LiScNi2Sb2 (space group P-4m2); r2SCAN+rVV10; calculated bandgap: 0.00 eV
cubic CdSe (space group F-43m); GW (G0W0@PBE); calculated bandgap: 1.27 eV; vs measured: band gap 1.7 eV (sphalerite, 300 K, direct)
Zn2Mo3O8 (space group R3m), no spin; r2SCAN; calculated bandgap: 1.33 eV; vs measured: Zn2Mo3O8 (polar hexagonal A2Mo3O8 (kamiokite type), P63mc): band gap 1.75 eV (single crystal, optical transmittance)
Mg2PtAgIn2 (space group F222); PBE; calculated bandgap: 0.00 eV
RbCd2SnP3 (space group P42/mmc); HSE06; calculated bandgap: 0.00 eV
Zn4As3 (space group R-3m); PBEsol; calculated bandgap: 0.00 eV
InGaO3 (space group R-3), -0.8% biaxial strain in the (0001) plane; HSE06@PBE; calculated bandgap: 3.37 eV; vs measured: unstrained InGaO3 (β-Ga2O3 type, C2/m): band gap 3.3 eV (approximate)
AgAlTe2 (space group P4_12_12); r2SCAN; calculated bandgap: 1.68 eV; vs measured: AgAlTe2 (I-42d): band gap 2.27 eV (300 K, room-temperature measurement quoted from Tell et al.)